Simulation summary

LaScPt₂Zn (space group I4̄m2, no. 119) by r2SCAN meta-GGA → interband ε2 (0.5 eV) 67, interband ε2 (0.75 eV) 64, interband ε2 (1 eV) 36, interband ε2 (1.25 eV) 22, interband ε2 (1.5 eV) 15, interband ε2 (2 eV) 13
Rb₂NaFeF₆ (space group Fm3̄m, no. 225) by r²SCAN+U → nearest neighbours (Fe–F) 1.95 Å, nearest neighbours (Na–F) 2.27 Å, nearest neighbours (Rb–F) 2.99 Å
BaBiBS₄ (space group C2/m, no. 12), sulfur vacancy (V_S), site 4i at 0.34 0 0.95 by HSE06 hybrid DFT → transition level above valence band (+2/0) 1.77 eV, transition level below conduction band (+2/0) 1.01 eV, transition level above valence band (0/-2) 1.80 eV, transition level below conduction band (0/-2) 0.98 eV
Pb₄CdF₁₀ (space group R3̄m, no. 166) by HSE06 hybrid DFT → calculated least direct gap 5.41 eV, calculated band gap with spin-orbit coupling 4.99 eV, calculated least direct gap with spin-orbit coupling 5.28 eV
CdI2-type HfTe₂, isolated Al impurity by r²SCAN+rVV10 (remark: it replaces Hf) → heat of solution at saturation 0.52 eV, change of volume -1.5 Å³ per solute atom
Pb3SnS2Se2 (space group Cmmm), at 6 GPa by r2SCAN meta-GGA → longest distance from Pb to its first shell of neighbours 2.973 Å, change in volume -8.843 %
ZrO₂ (space group P3̄1m, no. 162), no spin by r²SCAN+U+rVV10 → volume 12.6 Å³ per atom; vs observed: ZrO2 (P21/c): volume = 11.70 Å³/atom (diffraction)
Au₄Si (space group I4̄2m, no. 121) by PET-OMat-S (machine-learned potential) → lowest optical phonon at the zone centre (negative if imaginary) 26.07 cm⁻¹
C₁₄H₁₈F₂N₆O₆ (space group P1̄, no. 2) by r²SCAN+rVV10 → electron effective mass 5.90 electron masses
TiTeSe (space group P3m1, no. 156) by r²SCAN+rVV10 → magnetic moment 0.00 μB per atom
Ca₂AuTe (space group Cmcm, no. 63) by HSE06 hybrid DFT → calculated band gap with spin-orbit coupling 0.00 eV
Cs₂Na₂BaF₇ (space group C2/m, no. 12) by r2SCAN meta-GGA → field gradient Vzz (Cs) -1.35 ×10²¹ V/m², field gradient's asymmetry (Cs) 0.52, quadrupole coupling size (Cs) 0.112 MHz, highest NQR line (Cs) 0.023 MHz, field gradient Vzz (Na) 0.69 ×10²¹ V/m², field gradient's asymmetry (Na) 0.73
Pb₂ZrTiO₆ (space group Cm, no. 8), holes by HSE06 + spin-orbit coupling → highest power factor over relaxation time (with a coefficient of at least 100 microvolt per K, 300 K) 3.6 ×10¹⁰ W/(m K² s), highest power factor over relaxation time (with a coefficient of at least 100 microvolt per K, 600 K) 31 ×10¹⁰ W/(m K² s)
FeAuO (space group Cm, no. 8) by r2SCAN meta-GGA → mean Bader charge (Fe) 1.38 e, mean Bader charge (Au) -0.16 e, mean Bader charge (O) -1.22 e
Fe₀.₅Pb₀.₅Pt₃ (space group Pm3̄m, no. 221), random solid solution by r2SCAN meta-GGA → mixing energy 20.4 meV/atom, interaction parameter 0.327 eV per shared site, net spin moment 0.00 μB/atom, density 18.64 g/cm³, volume above Vegard's law 0.6 %
HfSnS₃ (space group Pnma, no. 62), fluorine-on-sulfur substitution (F_S), site 4c at 0.17 0.25 0.49 by r²SCAN+rVV10 with HSE06 band edges → transition level above valence band (+1/0) 1.65 eV, transition level below conduction band (+1/0) 0.02 eV
TlBa2Cr2F11 (space group I4/mmm) by r²SCAN+U → energy above hull 10 meV/atom, density 4.92 g/cm³, formation energy with spin-orbit coupling -3.380 eV/atom
hexagonal Ta₃AlC₂(0001)/hexagonal WS₂(0001) by r²SCAN+rVV10 → shortest distance across 2.51 Å, interface dipole 0.40 eV
ZnScRhO4 (space group Imma) by r2SCAN meta-GGA → mean phonon frequency (Zn) 181 cm-1, mean phonon frequency (Sc) 277 cm-1, mean phonon frequency (Rh) 244 cm-1, mean phonon frequency (O) 469 cm-1
HfCu₂Ga₂ (space group I4/mmm, no. 139) by r2SCAN meta-GGA → permittivity at 633 nm (ε1) 0.67, permittivity at 633 nm (ε2) 14
ZrBrCl, 2D form by r2SCAN meta-GGA → electron affinity 4.00 eV
KSnS₃ (space group P1̄, no. 2), -4.5% biaxial strain in the (001) plane, other dimensions held by r2SCAN meta-GGA → energy relative to the unstrained cell 20.06 meV/atom, mean in-plane stress, positive in tension -2.787 GPa
MgBe₂S₃ (space group Cc, no. 9), beryllium-on-magnesium antisite defect (Be_Mg), in the growth that favours it most by r²SCAN with HSE06 band edges → formation energy with Fermi level at valence band top (charge +2) 0.14 eV, formation energy with Fermi level at valence band top (charge +1) -0.14 eV, formation energy with Fermi level at valence band top (charge 0) 0.01 eV, formation energy with Fermi level at valence band top (charge -2) 9.16 eV
RbCaSbI₆ (space group P312, no. 149), +1.5% biaxial strain in the (0001) plane, other dimensions held by SG4 → lowest optical phonon at the zone centre (negative if imaginary) 15.88 cm⁻¹